First-principles data

With DFT-r2SCAN, we obtain for InPdPu (space group #194) a calculated fundamental gap including spin–orbit effects of 0.00 eV. Calculations on Ru12La2P7 (space group #174) with DFT-r2SCAN yield a 11 component of the elastic stiffness tensor in Voigt notation of 363 GPa, a 12 component of the elastic stiffness tensor in Voigt notation of 189 GPa, a 13 component of the elastic stiffness tensor in Voigt notation of 155 GPa, a 33 component of the elastic stiffness tensor in Voigt notation of 321 GPa and a 44 component of the elastic stiffness tensor in Voigt notation of 136 GPa. With DFT-r2SCAN, we obtain for PtRh2La (space group #166) a shear modulus of 59.3 GPa, a Young's modulus of 159 GPa, a Poisson ratio of 0.34, a calculated density of 12.1 g/cc, a B of 165 GPa and a universal anisotropy of 0.53. Calculations on AlSi3C3N (space group Pm) with DFT-r2SCAN yield a calculated density of 3.232 g/cc, a mean nearest-neighbour distance of 1.857 Å, a unit-cell parameter a of 5.029 Å, a length of lattice vector b of 3.081 Å, a c-axis lattice parameter of 5.346 Å and an interaxial angle β in the conventional cell of 90.21 °. With DFT-r2SCAN, we obtain for CuPt3Ca3 (space group #63) a 11 component of the elastic stiffness tensor in Voigt notation of 125 GPa, a 12 component of the elastic stiffness tensor in Voigt notation of 55.4 GPa, a 13 component of the elastic stiffness tensor in Voigt notation of 57.8 GPa, a 22 component of the elastic stiffness tensor in Voigt notation of 118 GPa, a 23 component of the elastic stiffness tensor in Voigt notation of 69.9 GPa and a 33 component of the elastic stiffness tensor in Voigt notation of 122 GPa. Calculations on Hf2Sr3O7 (space group #68) with DFT-r2SCAN yield a calculated density of 6.96 g/cc, an energy above the lowest-energy combination of other phases of 11 meV atom⁻¹ and an E_coh of 6.69 eV atom⁻¹. With DFT-r2SCAN, we obtain for AuSrO2 (space group #12) (300 K) an intragranular κ_lat along the a axis (grain size 100 nm) of 6.2 W/(m K), a lattice thermal conductivity κ_L of an individual 100 nm crystallite along the b axis of 3.0 W/(m K) and a single-grain lattice thermal conductivity κ_l (c axis, 100 nm grain) of 3.4 W/(m K). Calculations on an atomically thin sheet of InSbS2Se (space group #11) (2-layer slab) with PET-MAD-S 1.6+D3(BJ) (machine-learned potential) yield a cleaving energy of 0.55 J/m². With DFT-r2SCAN, we obtain for the neutral Fe vacancy (V_Fe) in AlFe3Ti3Sb3 (space group #44) a total magnetic moment change ΔM upon vacancy formation of 0.00 μB. With r²SCAN+rVV10, we obtain for PtRbP (space group #187) a hyperbolic bandwidth of 1.12 eV and a mean imaginary dielectric constant ε₂ due to interband transitions at wavelengths of 800 to 2500 nm of 2.0. In experiments on unstrained LuH2 (Fm-3m), the highest zone-centre phonon is 1200 cm⁻¹ (powder, Raman spectroscopy). Calculations on fluorite-type LuH2 (space group #225) (+1.5% shear, axes [001] and [110]) with DFT-r2SCAN (remark: without LO-TO splitting) yield a highest-frequency Γ mode without LO–TO splitting of 1224 cm⁻¹. With DFT-r2SCAN, we obtain for Al7Au3Tm (space group #167) a strain at ultimate tensile strength (UTS) of 12 % and an ideal strength under tension parallel to c of 17.9 GPa. With r²SCAN+rVV10, we obtain for the Ta(110)/BaO-terminated BaTiO3(001) interface (remark: the interface didn't stay intact; this method failed a lab check: a work of adhesion's change between two substrates) a work of separation W_sep of 1.29 J/m², a W_ad (capped at 2γ_metal) of 1.29 J/m² and a Young contact angle θ_Y of 123 °. With DFT-r2SCAN, we obtain for Al3Pd2Nb (space group #123) an imaginary part of the dielectric constant due to interband transitions at 3 eV of 14 and an imaginary part of the dielectric constant due to interband transitions at 5 eV of 7.0. Calculations on the As self-interstitial (As_i) in Ba3As2P4O16 (space group #15) with r²SCAN with HSE06 band edges (remark: further charges may be stable) yield a (0/−) defect level above the top of the valence band of 3.25 eV, a (0/−) defect level below the bottom of the conduction band of 2.92 eV, a (−/3−) defect level above the top of the valence band of 3.82 eV and a (−/3−) defect level below the bottom of the conduction band of 2.35 eV. Calculations on GaCo4Mn2Ge (space group #166) with DFT-r2SCAN yield a real permittivity ε′ at 633 nm of 13 and an imaginary permittivity ε″ at 633 nm of 14. Calculations on the 99Ru Mössbauer spectrum of Ta2Ru3Zn (space group P4/mmm) with DFT-r2SCAN yield a mean isomer shift δ with respect to metallic ruthenium of -0.18 mm/s. Calculations on PdCuTe2Se2 (space group P2) (4 + 4 superlattice) with DFT-PBEsol yield an electronic DOS in a window of about ±0.4 eV centered on the Fermi energy of 0.466 states/eV per atom. Calculations on InCu3SrS4 (space group #40) with revTPSS yield a calculated smallest direct gap of 0.940 eV. Calculations on InY2SbO7 (space group #74) (300 K) with DFT-r2SCAN yield a median heat-carrier MFP of 20 nm, a median group velocity of heat-carrying phonons of 3.6 km/s and a median relaxation time of heat-carrying phonons of 4.2 ps. With DFT-r2SCAN, we obtain for a (0 1 1)-oriented TaLiO3 surface (space group #62) (outermost layer O, subsurface half a layer of Li and TaO) a shift of the outer O atoms toward the vacuum, relative to the slab midplane of -0.14 Å. With DFT-r2SCAN, we obtain for Al2RhRu (space group #123) an imaginary part of the dielectric constant due to interband transitions at 3 eV of 11 and an imaginary part of the dielectric constant due to interband transitions at 5 eV of 5.3. With DFT-r2SCAN, we obtain for W2Ru5Ni (space group Amm2) (+2% biaxial strain in the (001) plane) a first-shell Ni bond distance (max.) of 2.775 Å and a perpendicular strain ε_⊥ along the (001) normal of -1.472 %. Calculations on Zn2RhGe2 (space group #12) with DFT-r2SCAN yield a plasma energy ħω_p of 4.71 eV, a √⟨v_F²⟩ of 6.89 ×10⁵ m/s, a ρ·λ of 16.6 ×10⁻¹⁶ Ω m², a minimum plasma frequency of 3.28 eV, a maximum plasma frequency of 5.77 eV and an electrical resistivity times electron mean free path (ρ·λ) for transport along the best axis of 11.5 ×10⁻¹⁶ Ω m².